Task: estimate the r2SCAN meta-GGA result for tetragonal IrSi₂ [P4/mbm].
Answer: bulk modulus B_0 205 GPa

Q: What does r2SCAN+rVV10 give for hexagonal strontium hexaaluminate (SrAl₁₂O₁₉) [P6₃/mmc]?
A: The bulk modulus B_0 is 222 GPa.

Q: What does r2SCAN+rVV10 give for La3PS2 [Immm]?
A: The bulk modulus B_0 is 84 GPa.

Q: What does DFT (PBEsol) give for rhombohedral SnLa₂BaO₆ [R3]?
A: The bulk modulus B_0 is 101 GPa.

Q: What does r2SCAN meta-GGA give for tetragonal Al₄NiMn [I4₁/amd]?
A: The bulk modulus B_0 is 122 GPa.

Task: estimate the r2SCAN meta-GGA result for monoclinic CaHfAs₂O₈ [C2/m].
Answer: bulk modulus B_0 62 GPa

Task: estimate the r2SCAN meta-GGA result for tetragonal AuMoZr₂ [P4/mmm].
Answer: bulk modulus B_0 148 GPa

Q: What does DFT (PBEsol) give for Cd3Zn2Te5 [R3m]?
A: The bulk modulus B_0 is 44 GPa.

Q: What does DFT (PBEsol) give for monoclinic Ga₂CoMg [P2₁/c]?
A: The bulk modulus B_0 is 102 GPa.

Task: estimate the r2SCAN meta-GGA result for hexagonal ordered CuSn₀.₇₅Ge₀.₂₅ [P6̄m2].
Answer: bulk modulus B_0 93 GPa

Q: What does r2SCAN meta-GGA give for YZrFe4Si4 [P4/mmm]?
A: The bulk modulus B_0 is 141 GPa.

Q: What does PET-OMAD, Reuss's bound at 300 K, on a structure that the potential relaxed and DFT didn't give for cubic scandium oxide [Ia3̄]?
A: The bulk modulus B_0 is 167 GPa.
In the lab, it shows a bulk modulus of 198 GPa (single crystal, equation of state).

Task: estimate the r2SCAN meta-GGA result for tetragonal Fe₄CrV₅ [P4/mmm].
Answer: bulk modulus B_0 109 GPa

Task: estimate the r2SCAN meta-GGA result for monoclinic Sc₆AsP₅ [C2/m].
Answer: bulk modulus B_0 101 GPa

Q: What does r2SCAN+rVV10 give for monoclinic NaAs [P2₁/c]?
A: The bulk modulus B_0 is 30 GPa.

Q: What does DFT (PBEsol) give for orthorhombic Al₂PtEu [Cmcm]?
A: The bulk modulus B_0 is 69 GPa.

Q: What does DFT (PBEsol) give for Ti2AuBe2 [P4/mbm]?
A: The bulk modulus B_0 is 152 GPa.

Task: estimate the LAK result for YAB (YAB).
Answer: bulk modulus B_0 205 GPa

Q: What does r2SCAN meta-GGA give for orthorhombic AuBaSF [Cmme]?
A: The bulk modulus B_0 is 53 GPa.

Task: estimate the PET-OMat-S (machine-learned potential) result for hexagonal Ga₃Ni₂CoZr₃ [P6̄2m].
Answer: bulk modulus B_0 138 GPa

Q: What does r2SCAN meta-GGA give for monoclinic AgRuLa₂ [P2/m]?
A: The bulk modulus B_0 is 59 GPa.

Task: estimate the r2SCAN meta-GGA result for BiGaO3 [Pmc21].
Answer: bulk modulus B_0 98 GPa

Task: estimate the r2SCAN meta-GGA result for hexagonal SnCuSm₃S₇ [P6₃].
Answer: bulk modulus B_0 61 GPa

Q: What does r2SCAN meta-GGA give for Zr2Nb2C3 [C2/m]?
A: The bulk modulus B_0 is 206 GPa.

Task: estimate the DFT (PBEsol) result for tetragonal Fe₂YLuLi₂H₁₂ [I4̄2d].
Answer: bulk modulus B_0 81 GPa

Task: estimate the r2SCAN meta-GGA result for CaLaGe2 [Amm2].
Answer: bulk modulus B_0 60 GPa

Q: What does r2SCAN+rVV10 give for Ca2MgSi2O7 [P-421m]?
A: The bulk modulus B_0 is 100 GPa.
As measured, Ca2MgSi2O7 (P-421m) has a bulk modulus of 99 GPa (powder, synchrotron X-ray diffraction below about 1.7 GPa).

Q: What does PET-MAD-S 1.6 (machine-learned potential) give for trigonal Sn₃TiC₄ [P3m1]?
A: The bulk modulus B_0 is 145 GPa.

Task: estimate the r2SCAN meta-GGA result for Pt5Cu4 [P-3m1].
Answer: bulk modulus B_0 224 GPa

Task: estimate the AM05 result for hafnium tin carbide MAX phase.
Answer: bulk modulus B_0 151 GPa
Experiment gives it a bulk modulus of 169 GPa (211 MAX phase, hexagonal, powder, 300 K, high-pressure energy-dispersive XRD in DAC).

Task: estimate the r2SCAN meta-GGA result for orthorhombic dititanium carbide (Ti₂C) [Pnma].
Answer: bulk modulus B_0 167 GPa

Q: What does r2SCAN meta-GGA give for orthorhombic AgPtPdSc [Pmmm]?
A: The bulk modulus B_0 is 157 GPa.